Calculated properties

At the SevenNet-0 (machine-learned potential) level, Sc<sub>6</sub>RuSe<sub>2</sub> in P-62m shows a formation energy of -0.9 eV per atom.
At the r2SCAN+rVV10 level, BaLi4Bi2 in R-3m shows a formation energy of -0.8 eV per atom.
According to DFT-r2SCAN, Mg14CdZnO16 in P4/mmm has a formation energy of -2.7 eV per atom.
According to TPSS, HfTi<sub>4</sub>MoSi<sub>4</sub> in P4/m (remark: doubtful: it includes the strain energy of another functional's geometry) has a formation energy of -0.8 eV per atom.
According to DFT-PBEsol, ordered Sc<sub>0.5</sub>In<sub>0.5</sub>N in R-3m has a formation energy of -0.9 eV per atom.
At the r2SCAN+rVV10 level, K<sub>2</sub>HgCl<sub>4</sub> in Cmmm shows a formation energy of -1.7 eV per atom.
According to MACE-MPA-0 (machine-learned potential), CsZn4As3 in P4/mmm has a formation energy of -0.3 eV per atom.
At the DFT-r2SCAN level, Hf<sub>4</sub>VBi<sub>2</sub> in I4/mcm shows a formation energy of -0.3 eV per atom.
According to DFT-PBEsol, AgTaWMo in Pmmm has a formation energy of 0.3 eV per atom.
At the DFT-r2SCAN level, LiMnTaS<sub>3</sub> in P3m1 shows a formation energy of -1.3 eV per atom.
At the r2SCANh level, CaMg<sub>8</sub>Cd<sub>7</sub>O<sub>16</sub> in P-1 shows a formation energy of -2.2 eV per atom.
At the vdW-DF2 level, NiAu<sub>2</sub>Sb<sub>6</sub> in P-31m (remark: doubtful: it includes the strain energy of another functional's geometry) shows a formation energy of 0.1 eV per atom.
According to r2SCAN+rVV10, Fr<sub>3</sub>Ca<sub>2</sub>I<sub>7</sub> in I4/mmm has a formation energy of -1.8 eV per atom.
At the DFT-r2SCAN level, TlCuCd<sub>2</sub>Sb<sub>2</sub>Se<sub>6</sub> in I-42m shows a formation energy of -0.5 eV per atom.
According to DFT-r2SCAN, CsCoNp<sub>2</sub>S<sub>4</sub> in Cmcm has a formation energy of -1.7 eV per atom.
At the DFT-r2SCAN level, CaPtCN in P4/nmm shows a formation energy of -0.5 eV per atom.
According to r2SCAN+rVV10, LaSb<sub>2</sub> in C2/m (spin polarization neglected) has a formation energy of -1.0 eV per atom. Measurements on LaSb2 (Cmce) find a formation enthalpy of -276 kJ/mol (300 K, direct-reaction isoperibol calorimetry).
According to DFT-r2SCAN, SmEuCuS<sub>3</sub> in Pnma has a formation energy of -1.9 eV per atom.
According to TPSS, ordered Sn<sub>1.5</sub>Ge<sub>3.5</sub>C in Cm (remark: doubtful: it includes the strain energy of another functional's geometry) has a formation energy of 0.4 eV per atom.
According to DFT-r2SCAN, NaSrBiO<sub>3</sub> in P2<sub>1</sub>/m has a formation energy of -1.9 eV per atom.
At the r2SCAN+rVV10 level, C7H11ClCuN2O in P-1 shows a formation energy of -0.2 eV per atom.
According to DFT-r2SCAN, BaC in C2/m has a formation energy of -0.1 eV per atom.
According to r2SCAN+rVV10, TlBiSeCl<sub>2</sub> in Cmcm has a formation energy of -0.9 eV per atom.
At the r2SCAN+D3(BJ) level, AgAuS in Ima2 (P1-ordered, unlike-pair fraction 50%) shows a formation energy of -0.1 eV per atom.